Simulation summary

1. tetragonal Ba<sub>2</sub>MgAg<sub>3</sub>Al<sub>4</sub> [P-4m2, no. 115]: r²SCAN number of 5p electrons per barium atom in filled states 6.0, DOS-weighted average of E − E<sub>F</sub> over occupied Ba 5p states -13.37 eV, number of 4d electrons per silver atom in filled states 9.8, DOS-weighted average of E − E<sub>F</sub> over occupied Ag 4d states -5.17 eV, number of 3p electrons per aluminum atom in filled states 2.7, DOS-weighted average of E − E<sub>F</sub> over occupied Al 3p states -1.91 eV
2. Pd2RuTe2 [Ibam]: r²SCAN real part ε<sub>1</sub> of the complex permittivity for 633 nm light 5.5, imaginary part of the dielectric constant at a wavelength of 633 nm 26
3. SrCaNF [R3m], Nd on Ca's site, in the growth that favours it most: r2SCAN with HSE06 band edges ΔH<sub>f</sub> (E<sub>F</sub> = E<sub>VBM</sub> + E<sub>g</sub>/2) -0.15 eV
4. triclinic LaO<sub>2</sub> [P-1, no. 2], at 300 K: r²SCAN κ<sub>ph</sub> 3.3 W/mK, lattice thermal conductivity κ<sub>pure</sub> of isotopically pure material 3.3 W/mK, κ<sub>lat</sub> (grain size 100 nm) 2.5 W/mK, lattice thermal diffusivity 1.6 mm²/s, C<sub>V</sub> 2.14 MJ/(m³ K)
5. orthorhombic PdAu<sub>6</sub>In [Amm2, no. 38]: r²SCAN average interband dielectric loss factor ε″ over the 800–2500 nm band 33
6. orthorhombic Ba<sub>3</sub>Ir<sub>2</sub>Ga<sub>3</sub> [Cmcm, no. 63]: r²SCAN (remark: metallic, and in good metals electrons carry most of the heat) B/G 2.94, speed of longitudinal sound waves 2.80 km s⁻¹, shear wave velocity 1.35 km s⁻¹, mean acoustic wave velocity 1.52 km s⁻¹, Debye temperature θ<sub>D</sub> 151 K, minimum lattice thermal conductivity κ<sub>min</sub> 0.34 W/mK
7. orthorhombic AgCuAu<sub>2</sub>Sn<sub>2</sub> [Immm, no. 71], +2% uniaxial strain along [100]: WC density of states within about 0.2 eV of the Fermi energy 0.339 states/eV per atom
8. GaCl3 [C2/m]: PBE average volume per atom 37.7 Å³/atom; vs observed: volume 29.31 Å³/atom (diffraction)